DFT results

As measured, FeGa3 (P42/mnm) has a volume of 16.07 Å³/atom (diffraction). With r2SCAN, we obtain for tetragonal FeGa3 (iron trigallide) (P42/mnm) a cell volume per atom of 15.5 Å³/atom.

With LDA, we obtain for inverse Heusler Fe2CoSi (F-43m) (+1% biaxial strain in the (001) plane) a cell volume per atom of 10.3 Å³/atom.

Calculations on orthorhombic CsKSb (Pnma) with r2SCAN+rVV10 yield a cell volume per atom of 41.9 Å³/atom.

With r2SCAN, we obtain for rhombohedral OsPtAg (R-3m) a cell volume per atom of 15.4 Å³/atom.

With PET-OMat-S (machine-learned potential), we obtain for orthorhombic Al3PAs2 (Imm2) ((001) plane strained biaxially by +1.5%) a cell volume per atom of 22.9 Å³/atom.

With PBEsol, we obtain for SrMg4S5 (C2/m) a cell volume per atom of 19.2 Å³/atom.

As measured, ZnSe (P63mc) has a volume of 22.39 Å³/atom (diffraction). With r2SCAN, we obtain for wurtzite ZnSe (P63mc) a cell volume per atom of 22.8 Å³/atom.

Calculations on weberite-type Ag2MgFeF7 with r2SCAN+U yield a cell volume per atom of 13.2 Å³/atom.

With SevenNet-l3i5 (machine-learned potential), we obtain for ScNiAl2 (Cmcm) a cell volume per atom of 15.9 Å³/atom.

With r2SCAN, we obtain for tetragonal Ti2Mn3Al (P4/mmm) a cell volume per atom of 14.6 Å³/atom.

With r2SCAN, we obtain for cubic Fe6Zn2B (Fm-3m) a cell volume per atom of 11.6 Å³/atom.

In experiments on As2O3 (P21/c), the volume is 16.56 Å³/atom (diffraction). Calculations on rhombohedral As2O3 (arsenic(III) oxide) (R3m) with SevenNet-l3i5+D3(BJ) (machine-learned potential) yield a cell volume per atom of 18.7 Å³/atom.

Calculations on tetragonal HoNi4As2 (P42/mnm) with r2SCAN yield a cell volume per atom of 13.7 Å³/atom.

With r2SCAN, we obtain for rhombohedral SrPtAuIn (R3m) a cell volume per atom of 24.6 Å³/atom.

With GFN1-xTB (tight binding), we obtain for tetragonal In4P2AsSb (I-42m) a cell volume per atom of 28.6 Å³/atom.

With LDA, we obtain for monoclinic LaBiO2S (P21/m) a cell volume per atom of 19.2 Å³/atom.

With r2SCAN, we obtain for monoclinic ZrNb2O5 (C2/m) a cell volume per atom of 12.8 Å³/atom.

With r2SCAN, we obtain for monoclinic YAuRu2O6 (Cm) a cell volume per atom of 13.1 Å³/atom.

Calculations on orthorhombic Rb4BiH (Cmcm) with r2SCAN+rVV10 yield a cell volume per atom of 39.4 Å³/atom.

With rev-vdW-DF2, we obtain for monoclinic Pb5Se2I6 (C2/m) a cell volume per atom of 37.0 Å³/atom.

With r2SCAN, we obtain for cubic MnRhBe2 (Fm-3m) a cell volume per atom of 10.6 Å³/atom.

Calculations on monoclinic BaPF (P21/m) with r2SCAN yield a cell volume per atom of 24.9 Å³/atom.

Calculations on Rb4Na2BiSb (P-6m2) with r2SCAN+rVV10 yield a cell volume per atom of 41.5 Å³/atom.

Calculations on CsAlS2 (C2/c) (-0.75% uniaxial strain along [010]) with PET-OMAD-S (machine-learned potential) yield a cell volume per atom of 29.9 Å³/atom.